{"compound": "WTiN", "space_group": "Pmn21", "method": "PET-OMat-S (machine-learned potential)", "lowest ω_opt(Γ) (< 0 if imaginary) [cm-1]": 122.7}
{"compound": "trigonal B1 Ba1 O3 Tl1", "space_group": "P-3m1", "method": "r2SCAN", "ρ [g cm⁻³]": 6.53, "formation energy ΔE_cp relative to the most competing phases [meV/atom]": -9, "E_coh [eV atom⁻¹]": 5.56}
{"compound": "hexagonal Be1 O4 Pb3", "space_group": "P63", "method": "HSE06", "computed E_g [eV]": 3.39}
{"compound": "triclinic Cd1 O12 V4 Zn1", "space_group": "P-1", "method": "r2SCAN", "hole effective mass in the heaviest direction [mₑ]": 4.28, "vertical energy spacing from the valence band edge to the next band below [eV]": 0.22, "minimum CB to CB+1 separation ΔE_min around the CBM [eV]": 0.03, "smallest separation ΔE_min to the next band for near-edge hole states [eV]": 0.14, "splitting between the spin-up and spin-down conduction band minima [eV]": 0.00, "absolute VBM offset between spin channels [eV]": 0.00}
{"compound": "trigonal Cu1 Lu1 Te2", "space_group": "P3m1", "method": "r2SCAN+rVV10", "ρ [g cm⁻³]": 7.63, "formation energy ΔE_cp relative to the most competing phases [meV/atom]": 37, "E_coh [eV atom⁻¹]": 4.39}
{"compound": "triclinic Co1 F7 Li1 V1", "space_group": "P-1", "method": "r2SCAN+U", "enthalpy of formation [eV atom⁻¹]": -2.85}
{"compound": "LiCuFeF6", "space_group": "P42nm", "method": "r2SCAN+U", "current spin polarization along the optimal direction [%]": 0.0, "largest altermagnetic splitting between spin-up and spin-down bands [eV]": 0.00, "average AM spin splitting [eV]": 0.000, "energy of the lowest non-altermagnetic order relative to the lowest altermagnetic order [meV per magnetic atom]": -4.1}
{"compound": "orthorhombic Lu3 Mo1 Sm3 Te2", "space_group": "Pnma", "method": "r2SCAN", "enthalpy of formation [eV atom⁻¹]": -0.58}
{"compound": "tetragonal Cu1 Rh2 Zr6", "space_group": "I4/mcm", "method": "r2SCAN", "ρ [g cm⁻³]": 7.75, "E_coh [eV atom⁻¹]": 5.88, "density of states at the Fermi level [per eV per atom]": 1.05}
{"compound": "hexagonal As1 Ca1 Pd1", "space_group": "P-6m2", "method": "PBEsol, Reuss's bound at 300 K", "Reuss lower bound on the bulk modulus at T = 300 K from GGA-PBEsol [GPa]": 58}
{"compound": "trigonal Ca1 F6 Hg1 Pb1", "space_group": "P3m1", "method": "r2SCAN", "ρ [g cm⁻³]": 6.93, "formation energy ΔE_cp relative to the most competing phases [meV/atom]": 16, "E_coh [eV atom⁻¹]": 3.97}
{"compound": "hexagonal Co4 Cr3 N2", "space_group": "P63/mmc", "method": "PBE", "computed E_g [eV]": 0.00}
{"compound": "orthorhombic Ba1 Ca1 S2 Se2 Si1", "space_group": "Pnma", "method": "r2SCAN", "computed E_g [eV]": 3.33}
{"compound": "cubic Laves phase LaRh2", "method": "PBE", "ρ [g cm⁻³]": 10.04, "formation energy ΔE_cp relative to the most competing phases [meV/atom]": -100, "E_coh [eV atom⁻¹]": 5.91, "density of states at the Fermi level [per eV per atom]": 0.45}
{"compound": "HfPd2Li", "space_group": "Fm-3m", "method": "LDA", "volume per atom [Å³ per atom]": 15.2}
{"compound": "cubic Ga3 Rh1", "space_group": "Pm-3m", "system": "on the lattice of RhAl3", "method": "WC", "density of electronic states g(E) within roughly 0.2 eV on either side of the Fermi level [states/eV per atom]": 0.531}
{"compound": "tetragonal Al3 Co1 La1", "space_group": "I4mm", "system": "no spin", "method": "r2SCAN", "modulus of elasticity in shear [GPa]": 38, "elastic modulus (E) [GPa]": 100}
{"compound": "monoclinic I2 Te2 Th1", "space_group": "C2/m", "method": "vdW-DF3-opt2", "ρ [g cm⁻³]": 6.31, "formation energy ΔE_cp relative to the most competing phases [meV/atom]": 4}
{"compound": "Al3GaN4", "space_group": "P3m1", "method": "revTPSS", "computed E_g^dir [eV]": 3.021, "lab value": "Al0.75Ga0.25N (alloy, wurtzite, P63mc): band gap 5.25 eV (film, 300 K, deep-UV photoluminescence)"}
{"compound": "CoB2O4", "space_group": "I-4", "system": "double counting: following, kelvin: 600", "method": "PBEsol+DMFT at 600 K", "minimum of the magnetic-ion character at the VBM and at the CBM (DMFT, 0 if gapless or if the gap is set by a wide band) [%]": 88, "average long-lived magnetic moment of the Co atoms from DMFT [μ_B]": 2.9}
{"compound": "rhombohedral (C3H9S)2(B12H12)", "space_group": "R-3", "method": "r2SCAN+rVV10", "computed E_g [eV]": 5.48}
{"compound": "β-PtI2", "space_group": "P21/c", "method": "r2SCAN+D4", "ρ [g cm⁻³]": 6.93, "lab value": "density 7.65 g/cm³"}
{"compound": "galena (PbS)", "space_group": "Fm-3m", "system": "+1.5% biaxial strain in the (111) plane", "method": "r2SCAN", "volume per atom [Å³ per atom]": 27.0, "lab value": "unstrained PbS (Fm-3m): volume 25.86 Å³/atom (120 K, diffraction)"}
{"compound": "cubic Ag2 Dy1 In1", "space_group": "Fm-3m", "method": "r2SCAN", "energy release (−ΔE) on reactive uptake of O2 [eV per molecule]": 11.09, "first-step gravimetric O2 capacity [%]": 3.2}
{"compound": "hexagonal Ce1 In1 Rh1", "space_group": "P-62m", "method": "PBEsol", "enthalpy of formation [eV atom⁻¹]": -0.66}
{"compound": "trigonal Ba2 Fe1 O6 Sb1", "space_group": "P3m1", "method": "r2SCAN", "ρ [g cm⁻³]": 6.53, "formation energy ΔE_cp relative to the most competing phases [meV/atom]": 18, "E_coh [eV atom⁻¹]": 5.17}
{"compound": "cubic H3 I1 Na4", "space_group": "Pm-3m", "method": "MS2", "electron effective mass [mₑ]": 0.52}
{"compound": "CdMgTe2", "space_group": "R3m", "method": "PBEsol", "ρ [g cm⁻³]": 4.814, "average nearest-neighbor distance ⟨d_NN⟩ [Å]": 2.794, "a [Å]": 4.578, "lattice parameter c [Å]": 22.34, "mean distance d_avg of the 4 nearest atoms from the Mg site [Å]": 2.788}
{"compound": "orthorhombic Cu1 Na2 Se4 Ta1", "space_group": "I222", "method": "r2SCAN", "volume per atom [Å³ per atom]": 31.1}
{"compound": "AgPdBr5", "space_group": "P-1", "method": "HSE06", "computed E_g [eV]": 0.54}
{"compound": "Ca4Ga2As2S3", "space_group": "P-6m2", "method": "r2SCAN", "highest Γ-point phonon frequency without LO–TO splitting [cm-1]": 344, "ν (strongest IR line) [cm-1]": 228, "strongest IR peak intensity normalized to the sum of all IR intensities [%]": 47, "maximum IR mode intensity [km/mol per formula unit]": 2099, "ΣI_IR/V (all modes) [km/mol per Å³]": 17.52}
{"compound": "rhombohedral Cd1 N3 O6 Rb1", "space_group": "R3", "method": "r2SCAN, static, by perturbation theory", "static SHG coefficient d for parallel polarizations in the optimal direction [pm/V]": 7.31, "powder d_eff in the static limit [pm/V]": 4.59}